DFT results

Formula; Symmetry; System; measured; Method; Result
ZnCdS (Zn fraction 0.745); No. 216; random alloy; -; HSE; "calculated band-gap energy (incl. SOC) 2.90 eV; calculated band gap bowing parameter 0.68 eV"
Hf2TaN4; Fd-3m; -; -; HSE; calculated band-gap energy (incl. SOC) 0.00 eV
Ca₂Rh₂Sn₃; No. 12; -; -; r²SCAN; calculated band-gap energy (incl. SOC) 0.00 eV
Sc₂Au₄ZnAl; No. 166; -; -; r²SCAN; calculated band-gap energy (incl. SOC) 0.00 eV
Mg₀.₉Zn₀.₁WO₄; No. 13; random alloy; -; HSE; "calculated band-gap energy (incl. SOC) 4.80 eV; calculated direct band gap 4.89 eV; calculated band gap bowing parameter 0.20 eV"
titanium disulfide; No. 186; -; TiS2 (P-3m1): band gap 0.3 eV (give or take 0.1, an indirect gap, at an unstated temperature, by angle-resolved photoemission, on a nearly stoichiometric sample); HSE; calculated band-gap energy (incl. SOC) 0.68 eV
PaPu₂Zn₆; No. 166; -; -; r²SCAN; calculated band-gap energy (incl. SOC) 0.00 eV
ZnSn₀.₇₅Si₀.₂₅P₂; No. 122; random alloy; -; HSE; "calculated band-gap energy (incl. SOC) 1.92 eV; calculated direct band gap 2.02 eV; calculated band gap bowing parameter 0.44 eV"
GeNbTe₆; No. 12; -; -; HSE; calculated band-gap energy (incl. SOC) 0.00 eV
Pd₈PtAu₃; No. 2; -; -; r²SCAN; calculated band-gap energy (incl. SOC) 0.00 eV
TiSn9O20; C2/m; -; -; r²SCAN; calculated band-gap energy (incl. SOC) 2.21 eV
Sc3TaNb2C6; C2/m; -; -; HSE; calculated band-gap energy (incl. SOC) 0.00 eV
Y₅Pd₂Sn; No. 140; -; -; r²SCAN; calculated band-gap energy (incl. SOC) 0.00 eV
Y₆Te₃Se₂S; No. 12; -; -; r²SCAN+rVV10; calculated band-gap energy (incl. SOC) 0.00 eV
IrPt; No. 129; -; -; r²SCAN; calculated band-gap energy (incl. SOC) 0.00 eV
Hf4Fe2Bi5; P2/m; -; -; r²SCAN+rVV10; calculated band-gap energy (incl. SOC) 0.00 eV